DFT results

Sr2Ge(001) covered by TaAs(103)
functional: r2SCAN+rVV10
shortest distance across: 2.55 Å
interface dipole: 2.49 eV

SrAu2O4 (space group I41/a)
functional: HSE06
theoretical least direct gap: 3.30 eV
theoretical band gap with spin-orbit coupling: 3.17 eV

Ag2PtI6 (space group #162)
functional: r2SCAN+rVV10 shifted to the HSE06 gap
theoretical onset above band gap: 0.16 eV
onset of direct absorption at 10 per μm: 1.72 eV
direct absorption at 589 nm: 11 per μm
efficiency of an ideal solar cell 0.5 μm thick by direct absorption: 28.6 %

TaFeNiPt (space group #47)
functional: r2SCAN
mean interband ε2 from 800 to 2500 nm: 43

W3Mo3B4 (space group Amm2)
functional: r2SCAN
interband ε2 (3 eV): 14
interband ε2 (5 eV): 14

zinc diazide(001) (space group #14), terminated by N over N, N (out of 3 N), N, 2 N (out of 3 N), Zn and N, from the bulk band edges
functional: HSE06
surface ionization energy: 7.89 eV

Ba2CaFeV2F14 (space group #15)
functional: HSE06
sizes of the largest moments within atomic spheres (Fe): 3.42 μB
sizes of the largest moments within atomic spheres (V): 1.52 μB

Mg6RhPt2 (space group #164)
functional: r2SCAN
absorption of a small sphere in water (400 to 700 nm): 22 μm²/μm³
absorption of a small sphere in water (700 to 1350 nm): 4.6 μm²/μm³

NiCuSb2(11-21) (space group #164), treated as non-magnetic
functional: r2SCAN
surface energy: 0.86 J/m2

hcp cobalt metal (space group #194)
functional: rev-vdW-DF2
bulk modulus: 229 GPa
experiment: bulk modulus 183 GPa (ε, 298 K)

CsHgRuCl6 (space group #149)
functional: r2SCAN+rVV10
sizes of spin moments (with spin-orbit coupling, Ru): 0.70 μB

Cu6GaSb (space group Pmm2)
functional: AM05
bulk modulus: 136 GPa

PbTe2 (space group Pa-3)
functional: r2SCAN+rVV10 and r2SCAN
electron Frohlich coupling: 0.717
electron polaron binding: 9.0 meV
electron polaron mass: 0.45 m_e
hole Frohlich coupling: 0.493
hole polaron binding: 6.2 meV
hole polaron mass: 0.21 m_e

GeV4Se4S4 (space group #216)
functional: r2SCAN
largest spin moment within a sphere: 1.37 μB
best other order less best altermagnet: -9.4 meV per magnetic atom

YbH2 (space group Fm-3m)
functional: r2SCAN
theoretical band gap: 0.00 eV

InGaAlSb3 (space group #44)
functional: r2SCAN+rVV10
lattice thermal conductivity in its best direction at 300 K by the Boltzmann equation in r2SCAN: 17.10 W/(m K)

EuPd2P2 (space group #139)
functional: r2SCAN
interband ε2 (3 eV): 8.1
interband ε2 (5 eV): 7.4

CaPtAs (space group #109)
functional: r2SCAN
rms displacement along one axis at 298 K (Ca): 0.103 Å
rms displacement along one axis at 298 K (Pt): 0.093 Å
rms displacement along one axis at 298 K (As): 0.098 Å

Cu2GaAlS4 (space group #82)
functional: r2SCAN
remark: signs depend on the cell's orientation
electrons' part of the Pockels coefficient (r41): -0.19 pm/V
electrons' part of the Pockels coefficient (r63): -0.18 pm/V
electrons' part of the Pockels coefficient (r51): 0.25 pm/V
electrons' part of the Pockels coefficient (r13): 0.24 pm/V

Sr2Au6Ga3 (space group #167)
functional: r2SCAN
swelling on filling with H: 5.0 %
mean binding energy of H in the voids: -0.34 eV
H atoms taken up per formula unit: 3
energy above rivals once filled with H: 73 meV per atom
volume that each H atom adds: 3.83 Å³

La2ScSb2 (space group #127)
functional: r2SCAN+rVV10
magnetisation: 0.058 T
spin polarisation at Fermi level: 66 %

Cu4SiP8 (space group #88)
functional: r2SCAN+SOC
remark: The undoped crystal's own electrons and holes change the coefficient by 10 μV/K or more up to 10¹⁸ per cm³ at 900 K, and the second set's often at heavier doping and lower temperature too. Those values hang on the gap, and on giving electrons and holes the same relaxation time. r2SCAN usually makes a gap too narrow. HSE06 gives these bands a gap of 1.91 eV
undoped carriers of each sign (900 K): 6.4e+16 per cm³

titanium (space group #191)
functional: r2SCAN
mean linear thermal expansion at 300 K: 10.1 ppm/K
mean linear thermal expansion from 300 to 1000 K: 10.5 ppm/K
fully quasi harmonic thermal expansion at 300 K: 10.5 ppm/K
electrons part of thermal expansion: -0.1 ppm/K
mean Gruneisen parameter at 300 K: 1.17
thermal pressure at 300 K: 2.7 MPa/K
experiment: linear thermal expansion coefficient 8.36 10⁻⁶/K (polycrystal, 300 K, X-ray diffraction); Ti (hcp, P63/mmc): Grüneisen parameter 1.2 (293 K)

Ag2CdGeTe3Se (space group #8)
functional: r2SCAN+rVV10
bulk over shear modulus: 3.35
longitudinal sound speed: 3.24 km/s
transverse sound speed: 1.50 km/s
mean sound speed: 1.68 km/s
Debye temperature: 161 K
minimum lattice thermal conductivity: 0.36 W/(m K)

melt-quenched amorphous TiO2–Nb2O5–Ta2O5 (77.3 mol% TiO2, 18.4 mol% Nb2O5, 4.3 mol% Ta2O5)
functional: r2SCAN+rVV10
remark: a learned potential made the glass
harmonic heat capacity (500 K): 0.657 J/(g K)
harmonic heat capacity (600 K): 0.682 J/(g K)

Li2SeO4 (space group R-3)
functional: r2SCAN
vibrational free energy (50 K): 79 meV/atom
vibrational free energy (100 K): 77 meV/atom
vibrational free energy (200 K): 69 meV/atom
vibrational free energy (298 K): 54 meV/atom
vibrational free energy (600 K): -25 meV/atom
vibrational free energy (1000 K): -183 meV/atom

La3BiS6 (space group R-3)
functional: HSE06
theoretical band gap: 3.09 eV

Mo2O4(P2O7) (space group #62), lithium interstitial defect
functional: r2SCAN with HSE06 band edges
remark: further charges may be stable
unpaired electrons (charge +1): 0.00
unpaired electrons (charge 0): 1

niobium subcarbide (space group #164), +0.8% isotropic strain within the (10-10) plane
functional: PBEsol
density of states within about 0.2 eV of the Fermi level: 0.424 states/eV per atom
mean Fermi velocity: 3.656 10⁵ m/s
energy relative to the unstrained cell: 0.792 meV/atom
mean in-plane stress, positive in tension: 2.175 GPa

α-bismuth trioxide
functional: PBE
formation energy: -1.19 eV/atom
experiment: formation enthalpy -574 kJ/mol (monoclinic, 298 K)

PuBrCl (space group P3m1)
functional: r2SCAN+rVV10
colour CIELAB (L*): 43
colour CIELAB (a*): 9
colour CIELAB (b*): 8
colour CIELAB (C*): 12

NaAgSe (space group #129)
functional: HSE06
theoretical least direct gap: 0.94 eV
theoretical band gap with spin-orbit coupling: 0.85 eV